1. Cr5V4(1 1 0) surface (I4/mmm, tetragonal), 6.1 Å film: PBEsol+DMFT electronic heat capacity coefficient γ 41.571 mJ/(mol K²)
2. CoNi5 (P-62m), +2% biaxial strain in the (0001) plane, other dimensions held: PBEsol+DMFT electronic heat capacity coefficient γ 163.86 mJ/(mol K²)
3. VSe2 (P42/mnm, tetragonal): PBEsol+DMFT electronic heat capacity coefficient γ 11.766 mJ/(mol K²)
4. Co2ZrLa (P4/mmm, tetragonal): PBEsol+DMFT electronic heat capacity coefficient γ 16.196 mJ/(mol K²)
5. Ga3ZnCo4 (R-3m, rhombohedral): PBEsol+DMFT electronic heat capacity coefficient γ 9.176 mJ/(mol K²)
6. ZrMoV2N4 (P-6m2, hexagonal): PBEsol+DMFT electronic heat capacity coefficient γ 14.376 mJ/(mol K²)
7. RuB (Immm, orthorhombic): PBEsol+DMFT electronic heat capacity coefficient γ 1.592 mJ/(mol K²)
8. V2CGe (P63/mmc): PBEsol+DMFT electronic heat capacity coefficient γ 8.096 mJ/(mol K²); vs lab value: Sommerfeld coefficient 19 mJ/(mol K²) (MAX phase, low-temperature heat capacity)
9. Ta2NiIrPt2Zn2 (C222), -1.6% biaxial strain in the (001) plane: PBEsol+DMFT electronic heat capacity coefficient γ 17.424 mJ/(mol K²)
10. Ti2W7 (P-3m1), on the lattice of Hf2W7: PBEsol+DMFT electronic heat capacity coefficient γ 19.017 mJ/(mol K²)
11. L12 InNi3: PBEsol+DMFT electronic heat capacity coefficient γ 27.004 mJ/(mol K²); vs lab value: InNi3 (P63/mmc): Sommerfeld coefficient 51.6 mJ/(mol K²) (with the phonons' share taken from Ni₃Sn, at a low temperature, from the heat capacity, on a sintered polycrystal)
12. VInCd2As4 (I-4, tetragonal), -0.75% biaxial strain in the (001) plane: PBEsol+DMFT electronic heat capacity coefficient γ 1.616 mJ/(mol K²)
13. B19 AuTi martensite, -1% biaxial strain in the (100) plane: PBEsol+DMFT electronic heat capacity coefficient γ 15.174 mJ/(mol K²)
14. IrNiCuAl2 (P3m1), at 3 GPa: PBEsol+DMFT electronic heat capacity coefficient γ 5.875 mJ/(mol K²)
15. InPd4BiSb2 (Cc): PBEsol+DMFT electronic heat capacity coefficient γ 7.136 mJ/(mol K²)
16. CuPr2O4 (I4/mmm, tetragonal): PBEsol+DMFT electronic heat capacity coefficient γ 2.961 mJ/(mol K²)
17. tetragonal CuSrO2: PBEsol+DMFT electronic heat capacity coefficient γ 2.708 mJ/(mol K²)
18. ZnPd7 (Fm-3m, cubic), on the lattice of Au7Zn: PBEsol+DMFT electronic heat capacity coefficient γ 35.512 mJ/(mol K²)
19. WV2TaTe8 (Imm2, orthorhombic): PBEsol+DMFT electronic heat capacity coefficient γ 45.83 mJ/(mol K²)
20. VCsAs2Se7 (C2, monoclinic), on the lattice of CsVAs2S7: PBEsol+DMFT electronic heat capacity coefficient γ 14.84 mJ/(mol K²)
21. Al6Ga2Co (P-62m, hexagonal): PBEsol+DMFT electronic heat capacity coefficient γ 5.517 mJ/(mol K²)
22. CuTiHf (P4/nmm, tetragonal): PBEsol+DMFT electronic heat capacity coefficient γ 3.888 mJ/(mol K²)
23. Rh5Cd (P4/mmm): PBEsol+DMFT electronic heat capacity coefficient γ 24.192 mJ/(mol K²)
24. Ti3Se4 (C2/m, monoclinic), +1.5% uniaxial strain along [001]: PBEsol+DMFT electronic heat capacity coefficient γ 22.253 mJ/(mol K²)